Calculations on layered LiRhO2 with PBEsol yield a calculated direct band gap of 1.403 eV.

With HSE06@PBE, we obtain for α-gallium fluoride a calculated direct band gap of 7.350 eV. In experiments on it, the band gap is 9.6 eV (rhombohedral).

Calculations on sodium nitrite in No. 44 (+2.25% shear strain between [010] and [100]) with r²SCAN yield a calculated direct band gap of 2.956 eV. In the lab, unstrained NaNO2 (Imm2) shows an optical gap of 3.22 eV (77 K, optical absorption onset).

With PBEsol, we obtain for aluminum arsenide (-0.8% biaxial strain in the (110) plane) a calculated direct band gap of 1.928 eV. As measured, unstrained AlAs (zincblende, F-43m) has a smallest direct gap of 3.03 eV (300 K, excitonic gap, photoluminescence).

Calculations on TiSiO4 in I-4m2 (-1.2% uniaxial strain along [110]) with PBEsol yield a calculated direct band gap of 2.329 eV.

With r²SCAN, we obtain for TiRhSb in No. 216 (on the lattice of TiCoSb) a calculated direct band gap of 2.097 eV.

With PBE+D3(BJ), we obtain for a sheet of Sb2Se2Te in No. 160 (1 layer) a calculated direct band gap of 0.973 eV.

Calculations on Ge2CO6 in No. 21 (on the lattice of Si2CO6) with LDA yield a calculated direct band gap of 4.501 eV.